Formula  Space group  Case  Theory  Remark  Result  measured
TlAsTeO6  P-31c  -  r2SCAN  -  computed least direct gap 2.76 eV  -
trigonal Ag2CaTe2  P-3m1  -  HSE06  -  computed least direct gap 1.79 eV  -
monoclinic CuNb3O8  P21/c  with r2SCAN cell and atomic positions  PBE0  -  computed least direct gap 2.58 eV  smallest direct gap 1.45 eV (powder, optical absorption edge)
rhombohedral BrSb2Se  R-3m  -  r2SCAN+rVV10  -  computed least direct gap 0.13 eV; computed band gap with spin-orbit coupling 0.00 eV  -
monoclinic Cl2I2Rb6Se  C2/m  -  r2SCAN+rVV10  -  computed least direct gap 1.96 eV; computed band gap with spin-orbit coupling 1.89 eV  -
cubic FeLiNbSi  F-43m  -  r2SCAN  -  computed least direct gap 1.40 eV  -
monoclinic HgMo5O32TaY9  P2  -  HSE06  -  computed least direct gap 2.58 eV  -
Nb2Co2GaBi  I-42d  -  HSE06  -  computed least direct gap 1.31 eV; computed band gap with spin-orbit coupling 1.25 eV; computed least direct gap with spin-orbit coupling 1.25 eV  -
hexagonal K3NdO7Si2  P63/mcm  -  HSE06  4f levels left out  computed least direct gap 5.12 eV  -
CdGa4Sb4S  R3m  -  HSE06  -  computed least direct gap 0.76 eV; computed band gap with spin-orbit coupling 0.52 eV  -
orthorhombic FeO8Pb2Pu  Cmmm  -  HSE06  -  computed least direct gap 2.55 eV  -
tetragonal ordered AgI0.5Br0.5  I-42d  -  r2SCAN+rVV10  -  computed least direct gap 1.58 eV; computed band gap with spin-orbit coupling 1.44 eV  -
rocksalt silver bromide  Fm-3m  with r2SCAN cell and atomic positions  HSE06  -  computed least direct gap 3.77 eV  AgBr (phase not stated): smallest direct gap 4.44 eV (4.2 K, exciton peak plus binding energy, optical absorption)
rhombohedral B2MgO6Pt  R-3  -  r2SCAN  -  computed least direct gap 2.87 eV; computed band gap with spin-orbit coupling 2.78 eV  -
tetragonal MoNiO6Ti  P42nm  -  HSE06  -  computed least direct gap 2.66 eV  -
triclinic Ag7NbS6  P1  -  HSE06  -  computed least direct gap 1.53 eV; computed band gap with spin-orbit coupling 1.52 eV  -